First-principles data

Crystal	Space group	Case	Method	Result	experimental value
Pb4PdSe4	P-43m	-	r2SCAN+rVV10	density 8.42 g/cm³; energy above competing phases 104 meV/atom; cohesive energy 3.59 eV/atom; states at Fermi level 0.06 per eV per atom	-
RbSn3SbTe5	Cm	temperature: 300	PET-OMAD, anharmonic (SCPH) (on a structure that the potential relaxed and DFT didn't)	lowest static frequency in the superlattice at 300 K by SCPH in a learned potential 12 cm⁻¹; static frequency of the softest mode that doubles the cell at 300 K by SCPH in a learned potential 13 cm⁻¹; static frequency of the lowest optical mode at Γ, if it's polar, at 300 K by SCPH in a learned potential 14 cm⁻¹; anharmonicity σ at 300 K by SCPH in a learned potential 0.39; vibrational free energy at 300 K by SCPH in a learned potential -83.7 meV per atom; temperature from which it is stable by SCPH in a learned potential 40 K	-
PdMoSi₂	P4/mmm	-	PBEsol	lowest optical phonon at the zone centre (negative if imaginary) 50.29 cm⁻¹	-
spinel cobalt rhodite	-	-	PBEsol+DMFT at 600 K	magnetic ions' share of the states at the poorer edge of the gap by DMFT, taken as 0 if there is no gap or a wide band sets it 8 %; mean lasting moment of the Co atoms by DMFT 2.9 μB	-
PbHgSr	P6₃mc	-	r2SCAN with spin-orbit coupling	mean spin splitting at the Fermi level in r2SCAN 74 meV	-
antifluorite K2ReCl6	Fm-3m	-	HSE06	computed band gap 2.86 eV	-
sulvanite-type copper niobium selenide	-	-	DD-r2SCANH with spin-orbit coupling	excess of the least direct gap over the band gap by DD-r2SCANH 0.51 eV	-
mercury telluride (HgTe)	I4₁/amd	-	r2SCAN+D4	density 9.20 g/cm³; energy above competing phases 265 meV/atom; states at Fermi level 0.56 per eV per atom	HgTe (F-43m): density 8.079 g/cm³ (single crystal, 290 K)
Pd2MnSn	Fm-3m	-	r²SCAN	energy above competing phases -5 meV/atom; states at Fermi level 0.38 per eV per atom	-
BaSbF	I4/mmm	-	r2SCAN+rVV10	density 5.44 g/cm³; cohesive energy 4.46 eV/atom; states at Fermi level 0.217 per eV per atom	-
Ta₂ZrC₃	P-3m1	neutral Ta vacancy, 24-atom host supercell	PBEsol	density of states within about 0.4 eV of the Fermi level 0.265 states/eV per atom	-
Cd3SiO5	P-43m	-	r²SCAN	net magnetic moment 0.00 μB/atom	-
Ta₂LaNaO₇	I-4m2	-	r²SCAN	density 6.54 g/cm³; energy above competing phases 58 meV/atom; cohesive energy 6.89 eV/atom	-
V₆Si₅	Ibam	-	r²SCAN	formation energy -0.57 eV/atom	formation enthalpy -542 kJ/mol, or -0.511 eV/atom (298 K, Knudsen effusion mass spectrometry)
AlReMo₂Si₅	I4mm	-	time-dependent LDA	main peak of electron energy loss by TDDFT 21.6 eV	-
Al₃O₃N	R-3m	-	HSE06	computed band gap 5.86 eV	-
hexagonal tungsten mononitride	P-6m2	-	PBE	elastic Debye temperature 488.3 K	-
La₂Pb₂O₇	Imma	-	r²SCAN	computed least direct gap 0.89 eV	-
LiBaBi	P63/mmc	-	PBEsol	hole mass (harmonic mean over directions) 0.112 m_e; shear modulus (Hill average) 23.01 GPa; Young's modulus (Hill average) 54.90 GPa; elastic constant C11 66.70 GPa; elastic constant C12 12.06 GPa	-
TiTaNb2	P4mm	-	MACE-MPA-0 (machine-learned potential)	volume 18.0 Å³/atom	-
AgPd₅Se	P4/mmm	-	r²SCAN	density 10.53 g/cm³; energy above competing phases 2 meV/atom; cohesive energy 3.84 eV/atom; states at Fermi level 0.38 per eV per atom	-
HfSeTe	-	2D slab, under an in-plane biaxial strain of +1%	PBEsol	work function 4.79 eV	-
Rb2LiBiF6	P4/mmm	-	HSE06	computed band gap 4.98 eV	-
AlNaCs₂As₂	Ibam	-	r2SCAN+rVV10	net magnetic moment 0.00 μB/atom	-
Pb2PaO4Cl	P4/mmm	-	r²SCAN	net magnetic moment 0.00 μB/atom	-
HgCaO₂	R-3m	-	HSE06	volume 17.5 Å³/atom	-
AuV₂C	P6₃/mmc	-	phonons alone in r2SCAN, at 300 K	mean free path of electrons at 300 K in r2SCAN 7.5 nm	-
ordered In₀.₅Al₀.₅Se	I4/mcm	-	r2SCAN+rVV10	density 4.91 g/cm³; energy above competing phases 50 meV/atom; cohesive energy 3.73 eV/atom; states at Fermi level 0.02 per eV per atom	-
B2 AgSc	-	+2% strain applied along the [001] axis	r²SCAN	volume 20.0 Å³/atom	unstrained AgSc (Pm-3m): volume 19.86 Å³/atom (diffraction)
ordered Rb₀.₅Na₀.₅FeO₂	Pc	-	r²SCAN	density 3.77 g/cm³; energy above competing phases 36 meV/atom; cohesive energy 4.57 eV/atom	-
LiVTc2O6	R3	-	r2SCAN+U	formation energy -2.02 eV/atom	-
Hf₂AsTe₄Br	Pm	-	rev-vdW-DF2	formation energy -0.56 eV/atom	-